{"compound": "TaGe2", "space_group": "P6222", "system": "neutral Ge vacancy, Ge-rich", "method": "DFT (r2SCAN)", "unrelaxed defect formation energy [eV]": 1.61, "total moment difference (final − initial) [Bohr magnetons]": 0.0}
{"compound": "non-crystalline IZO (In:Zn = 60:40)", "method": "r²SCAN+rVV10", "remark": "a learned potential made the glass; this method failed its lab check; its conductivities tend to be low", "κ_AF(600 K) [W/mK]": 0.863}
{"compound": "GeBi2Se4", "space_group": "R-3m", "system": "pressurized to 0.5 GPa", "method": "rVV10", "volume [A^3/atom]": 27.8}
{"compound": "CuCeGe", "space_group": "P6_3/mmc", "system": "biaxial ε_∥ = +1.6%, (0001) plane", "method": "hybrid DFT (HSE06)", "average DOS within approximately ±0.2 eV of the Fermi level [states/eV per atom]": 0.119, "spin polarization P close to the Fermi level [%]": 41.11, "largest local magnetic moment (spin contribution) [Bohr magnetons]": 1.002, "E_strained − E_unstrained [meV per atom]": 6.333, "mean biaxial stress (tension positive) [GPa]": 2.837, "experimental value": "unstrained CuCeGe (P63/mmc): ordered moment = 1.11 μB (for Ce, 1.5 K, neutron powder diffraction)"}